Computed values

When PtSr5C2S2 (P3m1) is calculated with r2SCAN, the magnetic moment is 0.00 μ_B/atom.

We ran r2SCAN on ZrAu2Zn (Pmmn) and found that its optical dielectric constant (real part, 633 nm) is -2.7 and its imaginary part of the dielectric constant at a wavelength of 633 nm is 16.

We ran r2SCAN+rVV10 shifted to the HSE06 gap on CdCs2I2Cl2 (I4/mmm) and found that its static refractive index n(0) is 1.85, its optical permittivity ε_opt is 3.40, its refractive index at 589 nm is 1.90, its birefringence in the long-wavelength limit is 0.081, its Δn(589 nm) is 0.102 and its constringence is 23.

We ran r2SCAN with HSE06 band edges on nitrogen incorporated on the oxygen sublattice in Y6SeO12 (R-3) (18f position, fractional coordinates 0.04, 0.18, 0.89, with the compound's decomposition products as reservoirs) and found that its formation energy (E_F = E_g/2) is 4.99 eV.

When double perovskite FeCa2SbO6 (T = 300 K) is calculated with r2SCAN+U, the phonon thermal conductivity is 6.2 W/(m·K), the κ_L (isotopically pure) is 6.2 W/(m·K), the lattice thermal conductivity including grain-boundary scattering (100 nm grains) is 4.4 W/(m·K), the phonon thermal diffusivity D_ph is 2.2 mm²/s, the volumetric heat capacity at constant volume is 2.78 MJ/(m³ K) and the anharmonic phonon linewidth as a percentage of phonon frequency (weighted by heat capacity) is 2.0.

When Tl3AsS3 (R3m) (+0.8% biaxial strain parallel to (0001)) is calculated with LDA, the volume is 24.4 A^3/atom. Experimentally, unstrained Tl3AsS3 (R3m) has a volume of 26.41 Å³/atom (diffraction).

We ran r2SCAN on calcium monoaluminate-II and found that its vibrational Helmholtz energy A_vib at 50 K is 82 meV atom⁻¹, its vibrational Helmholtz energy A_vib at 100 K is 81 meV atom⁻¹, its vibrational Helmholtz energy A_vib at 200 K is 74 meV atom⁻¹, its vibrational Helmholtz energy A_vib at 298 K is 60 meV atom⁻¹, its vibrational Helmholtz energy A_vib at 600 K is -14 meV atom⁻¹ and its vibrational Helmholtz energy A_vib at 1000 K is -165 meV atom⁻¹.

When the (001) surface of Be4Te3Se (P-4m2) (ending in half a plane of Be over Se and, on the other side, ending in half a plane of Be over Te, Be, Te, Be and Te) is calculated with r2SCAN, the surface energy averaged over both terminations is 0.75 J/m², the bulk CBM minus lowest unoccupied surface-state energy is 0.46 eV and the isotropic part of the mean tensile surface stress is -0.9 N/m.

We ran r2SCAN on MgLa3O (Pm-3m) and found that its r2SCAN resistivity of a square wire of width 8 nm at room temperature, including any spin-orbit correction is 34.8 μΩ·cm, its Drude relaxation time at room temperature (r2SCAN, with any spin-orbit correction) is 9.8 fs, its r2SCAN Ziman electron-phonon resistivity at 77 K, SOC-corrected where applicable is 5.02 μΩ·cm, its Drude plasma frequency from r2SCAN, SOC-corrected where applicable is 4.38 eV, its temperature coefficient of the phonon-limited resistivity at room temperature (r2SCAN, with any spin-orbit correction) is 0.352 % per K and its resistivity along the most resistive direction divided by that along the least resistive (r²SCAN, any spin-orbit correction included) is 1.00.

We ran r2SCAN on CeZnPO (R-3m) and found that its spacing between the uppermost valence band and the next one of like spin is 0.00 eV.

We ran HSE06 + spin-orbit coupling on free holes in La2SrO4 (Fd-3m) and found that its thermoelectric power at 900 K and a carrier density of 1e+18 cm⁻³ is 888 μV/K, its thermoelectric power at 900 K and a carrier density of 1e+19 cm⁻³ is 689 μV/K, its thermoelectric power at 900 K and a carrier density of 1e+20 cm⁻³ is 491 μV/K and its thermoelectric power at 900 K and a carrier density of 1e+21 cm⁻³ is 293 μV/K.

We ran r2SCAN+rVV10 with HSE06 band edges on a barium interstitial in Ba3P2Se8 (P2_1/c) (at the defect's most favorable μ limit) (remark: further charges may be stable) and found that its formation energy (E_F = E_g/2) is 3.25 eV.

When TiMoN2 (P-6m2) is calculated with r2SCAN (remark: the magnetic order is undecided), the magnetic moment is 0.08 μ_B/atom.

When Sc2Pd2GaAl3 (Cm) is calculated with r2SCAN, the gallium electric field gradient (V_zz) is 3.58 ×10²¹ V/m², the asymmetry parameter of the electric field gradient at Ga is 0.04, the abs(C_Q) for Ga is 14.8 MHz and the highest NQR transition frequency for Ga is 7.40 MHz.

We ran r2SCAN on ScIrSb (F-43m) and found that its G is 56.1 GPa, its Young's modulus (Y) is 148 GPa, its Poisson's ratio ν is 0.32, its ρ_calc is 9.49 g/cc, its K is 136 GPa and its universal elastic anisotropy index is 0.01.

When B4N2AsP (Pm) is calculated with r2SCAN, the volume is 9.1 A^3/atom.

When gallia (Cc) is calculated with r2SCAN, the G is 30 GPa and the Young's modulus (Y) is 79 GPa. In the lab, Ga2O3 (β, C2/m) shows a shear modulus of 88 GPa (single crystal) and a Young's modulus of 228 GPa (single crystal).

We ran r2SCAN on In4As3Sb (R3m) (-1% biaxial strain parallel to (0001)) and found that its length of lattice vector a is 4.355 angstrom, its c lattice constant is 43.42 angstrom, its ρ_calc is 5.628 g/cc, its average nearest-neighbour interatomic distance is 2.660 angstrom, its minimum first-shell coordination distance d_min of As is 2.634 angstrom and its first-shell As bond distance (max.) is 2.660 angstrom.

When Al4Ni2YCa (Amm2) is calculated with r2SCAN, the 44 component of the elastic stiffness tensor in Voigt notation is 46.7 GPa, the 55 component of the elastic stiffness tensor in Voigt notation is 52.6 GPa and the 66 component of the elastic stiffness tensor in Voigt notation is 91.8 GPa.

When B2NP (P-4m2) is calculated with r2SCAN, the hole conductivity effective mass (directional harmonic mean) is 0.308 m₀.

We ran r2SCAN+rVV10 on glassy GeTeSe (atomic ratio Ge:Te:Se = 26:67:7) (remark: a learned potential made the glass) and found that its harmonic heat capacity at 500 K is 0.224 J/g·K and its harmonic heat capacity at 600 K is 0.225 J/g·K.

We ran r2SCAN on RuV2B2 (Cmmm) and found that its ΔH_f is -0.72 eV atom⁻¹.

When Co2YRbCl8 (C2/m) is calculated with r2SCAN+U+rVV10, the hole effective mass m_h* at 13° from the (100) normal is 9.8 m₀, the hole effective mass along the b axis is 15 m₀ and the hole band mass in a direction inclined at 13° to [001] is 32 m₀.

When bismuth trioxide (Fdd2) is calculated with r2SCAN, the bismuth electric field gradient (V_zz) is -20.1 ×10²¹ V/m², the asymmetry parameter of the electric field gradient at Bi is 0.24, the abs(C_Q) for Bi is 206 MHz and the highest NQR transition frequency for Bi is 34.1 MHz.

When Zr3HfC3N (R3m) is calculated with r2SCAN, the optical dielectric constant (real part, 633 nm) is 7.2 and the imaginary part of the dielectric constant at a wavelength of 633 nm is 6.4.

When YbSiO4H2 (P2_1/c) is calculated with r2SCAN+rVV10, the average volume of ytterbium atoms by Bader partitioning is 15.4 Å3, the average volume of hydrogen atoms by Bader partitioning is 1.3 Å3, the average volume of silicon atoms by Bader partitioning is 2.9 Å3 and the average volume of oxygen atoms by Bader partitioning is 16.2 Å3.

We ran r2SCAN+U on the (100) surface of V3BaO8 (P2_1/m) (terminated by 2 O over O) and found that its local moment on the vanadium atoms nearest the surface is 0.01 μ_B.

We ran r2SCAN+rVV10 on Bi4ZnAg3Ba2 (P-4m2) and found that its ΔH_f is -0.47 eV atom⁻¹.

We ran r2SCAN on CuCo3LuC (P6/mmm) (+0.8% [0001] uniaxial strain) and found that its volume is 11.7 A^3/atom.

We ran HSE06 on an yttrium vacancy paired with hafnium incorporated on the yttrium sublattice in bixbyite yttrium(III) oxide (remark: the host may rearrange around Hf_Y–v_Y(+1)) and found that its total magnetic moment in charge state +1 is 1 μ_B.

When Au2Bi/Si(110) is calculated with r2SCAN, the interface energy is 0.46 J/m².

We ran r2SCAN on CuTlAsO4 (C2/c) and found that its E_hull is 0.0 meV atom⁻¹, its cohesive energy per atom is 4.03 eV atom⁻¹, its ρ_calc is 6.01 g/cc and its DFT+SOC formation energy is -1.121 eV atom⁻¹.